DFT results

Task: estimate the r2SCAN result for CaCuScTeSe$_{2}$ (Cmcm).
Answer: energy above the ground-state hull 61 meV atom⁻¹, cohesive energy per atom 4.37 eV atom⁻¹, crystal density 5.04 g/cm3 and formation energy per atom including spin-orbit coupling -1.482 eV atom⁻¹

Q: What does r2SCAN give for K$_{2}$PdH$_{2}$F$_{8}$ (P2$_{1}$/c)?
A: The number of 2p electrons per fluorine atom in filled states is 5.6 and the occupied F 2p band center relative to the valence band maximum is -2.74 eV.

Task: estimate the r2SCAN result for Ba$_{2}$BiCuO$_{6}$ (I4/mmm).
Answer: absolute value of the nuclear quadrupole coupling constant of bismuth 457 MHz, highest Bi NQR frequency 76.2 MHz, copper electric field gradient (V$_{zz}$) -14.7 ×10²¹ V/m², η$_{Q}$(Cu) 0.00, absolute value of the nuclear quadrupole coupling constant of copper 78.1 MHz and highest Cu NQR frequency 39.0 MHz

Task: estimate the r²SCAN+rVV10 result for Sr5Bi2Sb2 (Cmce).
Answer: atomic volume 36 A^3/atom

Task: estimate the r2SCAN result for Y$_{2}$ZnSi (P2$_{1}$/m).
Answer: Weiss constant θ 123 K

Q: What does r2SCAN give for Ba$_{6}$Au$_{3}$Br$_{2}$ (C2/m)?
A: The density of states at the Fermi level is 0.56 per eV per atom.

Q: What does r²SCAN+rVV10 give for La$_{2}$AsS (R$\bar{3}$m)?
A: The mean atoms-in-molecules (AIM) basin volume for La is 22.8 Å^3, the mean atoms-in-molecules (AIM) basin volume for As is 34.1 Å^3 and the mean atoms-in-molecules (AIM) basin volume for S is 29.6 Å^3.

Q: What does r²SCAN + spin-orbit coupling give for LiGdCr$_{2}$O$_{8}$ (I$\bar{4}$m2)?
A: The μ₀M_spin is 0.52 T.

Q: What does vdW-DF3-opt2 give for K$_{2}$LiGaF$_{6}$ (Fm$\bar{3}$m) (at 7.5 GPa)?
A: The atomic volume is 11 A^3/atom.

Task: estimate the r2SCAN result for Mn$_{2}$Ni$_{5}$Si (Pbam).
Answer: first-neighbor distance r(Ni–Si) 2.36 Å and first-neighbor distance r(Mn–Ni) 2.47 Å

Task: estimate the r2SCAN result for Rh$_{6}$Ga$_{2}$B (Fm$\bar{3}$m).
Answer: first-neighbor distance r(Rh–B) 2.02 Å and first-neighbor distance r(Rh–Ga) 2.77 Å

Task: estimate the r2SCAN result for Ir$_\text{i}$[0] in Ir$_{2}$HgO$_{6}$ (P$\bar{3}$1m) (27-atom cell, from the pure elements).
Answer: formation enthalpy 0.4 eV

Q: What does PBEsol ΔSCF, scaled to measurement give for NaLa(CO3)2 (Pmc21)?
A: The estimated E$_{abs}$ (Ce³⁺, lowest 4f→5d) is 3.61 eV.

Q: What does r²SCAN+rVV10 give for Pm-3m LaAlO3(110), distorted by relaxation, on graphene (remark: this method missed its lab check)?
A: The zero-frequency relative permittivity of the film in the normal direction is 29.8.

Q: What does r²SCAN+rVV10 give for RbTlMnSe$_{2}$ (C2/m)?
A: The net magnetic moment μ is 0.0 μB/atom.

Task: estimate the r²SCAN shifted to the HSE06 gap result for K$_{2}$GeF$_{4}$ (Cmcm).
Answer: n$_{∞}$ 1.56, electronic part of the relative permittivity (ε$_{el}$) 2.45, RI at 589 nm 1.62, optical anisotropy Δn in the long-wavelength limit 0.188, Δn(589 nm) 0.289 and Abbe value 11

Q: What does LDA give for KLiTlAs (R3m) (on the lattice of KLiTlSb)?
A: The calculated smallest direct gap is 0.931 eV.

Task: estimate the r2SCAN result for Sc4RhZn2Al (R-3m).
Answer: shear modulus μ 44.9 GPa, E 116 GPa, Poisson ratio 0.30, crystal density 5.03 g/cm3, K 94.6 GPa and universal elastic anisotropy index 1.2

Q: What does r2SCAN give for CuAu3Al2 (C2/m)?
A: The real part ε$_{1}$ of the complex permittivity for 633 nm light is -11 and the imaginary relative permittivity (2nk) at 633 nm is 20.

Task: estimate the r²SCAN+U shifted to the HSE06 gap result for RaMn$_{2}$O(PO$_{4}$)$_{2}$ (C2).
Answer: n$_{∞}$ 1.80, electronic part of the relative permittivity (ε$_{el}$) 3.23, RI at 589 nm 1.84, optical anisotropy Δn in the long-wavelength limit 0.088, Δn(589 nm) 0.098 and Abbe value 23

Task: estimate the r2SCAN result for Ti$_{6}$ZnSn (P$\bar{6}$m2).
Answer: unscreened plasma frequency 1.61 eV, square root of the mean-square Fermi velocity 2.03 ×10⁵ m/s, figure of merit ρ$_{0λ}$ 41.1 ×10⁻¹⁶ Ω m², minimum plasma frequency 1.40 eV, highest plasma frequency ω$_{p}$ in any direction 1.97 eV and ρλ product along the best axis 30.4 ×10⁻¹⁶ Ω m²

Q: What does r2SCAN give for Hf$_{3}$Cu$_{4}$Ge$_{2}$ (P$\bar{6}$2m) (remark: without LO-TO splitting)?
A: The highest-frequency Γ mode without LO–TO splitting is 250 cm⁻¹.

Q: What does r2SCAN give for Pb2MgSnS4 (P2/m) (on the lattice of Pb2MgSnSe4)?
A: The average nearest-neighbor distance ⟨d$_{NN}$⟩ is 2.915 Å and the average of the 6 shortest interatomic distances from the S site is 2.995 Å.

Q: What does r²SCAN+U give for Sr2NiRhO6 (Fm-3m)?
A: The absolute value of the nuclear quadrupole coupling constant of nickel is 0.311 MHz, the highest Ni NQR frequency is 0.156 MHz, the rhodium electric field gradient (V$_{zz}$) is 0.76 ×10²¹ V/m², the η$_{Q}$(Rh) is 0.00, the oxygen electric field gradient (V$_{zz}$) is 10.8 ×10²¹ V/m² and the η$_{Q}$(O) is 0.00.

Task: estimate the r²SCAN+rVV10 with HSE06 band edges result for the hexagonal Pd$_{2}$Si (10$\bar{1}$0)/cubic AlAs (110) contact (remark: this method failed a lab check: a barrier's change between two metals on one substrate).
Answer: Schottky barrier Φ$_{n}$ 1.02 eV and Schottky barrier Φ$_{p}$ 0.958 eV

Task: estimate the r2SCAN result for a random alloy of Nb$_{0.5}$Mo$_{0.5}$ (Im$\bar{3}$m).
Answer: mean separation between nearest-neighbor niobium atoms 2.82 Å, mean first-shell distance R for Nb–Mo pairs 2.79 Å and mean separation between nearest-neighbor molybdenum atoms 2.76 Å

Task: estimate the PBEsol result for monoclinic AlNbO4 (C2/m) (+2% biaxial strain in the (001) plane).
Answer: lowest optical phonon frequency at Γ (imaginary shown as negative) 105.0 cm⁻¹, average ε$_{∞}$ 4.219 and orientationally averaged refractive index in the long-wavelength limit 2.054

Q: What does r2SCAN give for GaOsO4 (I41md)?
A: The L* (CIELAB colour) is 63, the CIE 1976 a* coordinate is 16, the CIELAB yellow-blue coordinate b* is 24 and the CIELAB chroma C* is 29.

Q: What does r2SCAN give for YNi$_{2}$Zn$_{5}$ (Immm)?
A: The ε″ (interband, 3 eV) is 12 and the ε″ (interband, 5 eV) is 6.1.

Task: estimate the ensemble Monte Carlo (on r²SCAN's valleys corrected by HSE06) result for Cd$_{2}$InAsS$_{2}$ (Cmc2$_{1}$) (bands: hse06, direction: fastest, kelvin: 300, field: 100, length: 50).
Answer: mean electron velocity over the first 50 nm of travel (E = 100 kV/cm) 3.98 10⁷ cm/s and Monte Carlo electron mobility along the field 1400 cm2/V·s

Q: What does r2SCAN give for Ca2Pd2Sn3 (C2/m)?
A: The ⟨q$_{Bader}$⟩(Ca) is 1.38 e, the ⟨q$_{Bader}$⟩(Pd) is -1.03 e and the ⟨q$_{Bader}$⟩(Sn) is -0.23 e.

Q: What does r2SCAN give for La2Ni4CuSi3 (P-4m2)?
A: The first-neighbor distance r(Ni–Si) is 2.36 Å, the first-neighbor distance r(Ni–Cu) is 2.39 Å and the first-neighbor distance r(La–Ni) is 3.12 Å.